{"compound": "FeNi2Pt", "space_group": "P4/mmm", "method": "r2SCAN meta-GGA", "formation energy [eV per atom]": -0.24}
{"compound": "CsAuTe", "space_group": "Pmma", "observed": "volume = 39.55 Å³/atom (diffraction)", "method": "r2SCAN meta-GGA", "volume per atom [Å^3/atom]": 41.0}
{"compound": "hcp Y", "space_group": "P63/mmc", "observed": "Poisson's ratio = 0.243 (polycrystal, 295 K), longitudinal speed of sound = 4.3 km/s, transverse speed of sound = 2420 m/s (α)", "method": "r2SCAN meta-GGA", "(ρλ)_avg over directions [10⁻¹⁶ Ω m²]": 10.82, "resistivity–mean free path product in the basal plane [10⁻¹⁶ Ω m²]": 16.56, "ρλ figure of merit for c-axis transport [10⁻¹⁶ Ω m²]": 6.389, "Poisson's ratio ν_H in the Hill approximation": 0.243, "aggregate compressional wave velocity V_P [km s⁻¹]": 4.098, "polycrystalline shear wave velocity [km s⁻¹]": 2.388}
{"compound": "L12 ZrIr3", "space_group": "Pm-3m", "system": "+1.5% biaxial strain in the (001) plane", "method": "DFT (PBEsol)", "300 K lattice-scattering resistivity in the basal plane [μΩ·cm]": 10.50, "300 K lattice-scattering resistivity along c [μΩ·cm]": 9.831, "dimensionless electron–phonon coupling λ_el-ph": 0.361, "electron mean free path λ (300 K) [nm]": 9.885}
{"compound": "KLaS2", "space_group": "R-3m", "method": "r2SCAN meta-GGA", "remark": "without LO-TO splitting", "highest optical phonon frequency at Γ [1/cm]": 243}
{"compound": "Mo2O5", "space_group": "C2/c", "method": "r²SCAN+U", "formation energy [eV per atom]": -1.92}
{"compound": "Pb2PoTe", "space_group": "R-3m", "method": "derived from perturbation theory for the dielectric response (r²SCAN)", "largest principal refractive index": 5.33, "⟨Z*⟩(Pb) [e]": 6.18}
{"compound": "Pt4TeS3", "space_group": "I-42m", "method": "DFT (PBEsol)", "calculated density [g/cc]": 10.34, "average nearest-neighbor distance [Å]": 2.353, "lattice constant a [Å]": 5.063, "unit-cell edge length c [Å]": 12.58, "average distance between S and its 4 nearest neighbours [Å]": 2.351, "average distance between Te and its 4 nearest neighbours [Å]": 2.486}
{"compound": "WNi", "space_group": "Pm-3m", "method": "DFT (PBEsol)", "remark": "doubtful: the cell is unstable against strain in DFT", "second-order elastic constant C11 [GPa]": 142.6, "second-order elastic constant C12 [GPa]": 356.4, "second-order elastic constant C44 [GPa]": 89.53}
{"compound": "K2PtS2", "space_group": "Immm", "method": "r²SCAN+rVV10", "formation energy [eV per atom]": -1.12}
{"compound": "Nowotny–Juza LiMgAs", "method": "HSE06@PBE", "calculated band gap [eV]": 1.97}
{"compound": "hexagonal VB2", "system": "P = 5 GPa", "observed": "VB2 (P6/mmm) at ambient pressure: volume = 7.93 Å³/atom (295 K, diffraction)", "method": "DFT (PBE)", "volume per atom [Å^3/atom]": 7.8}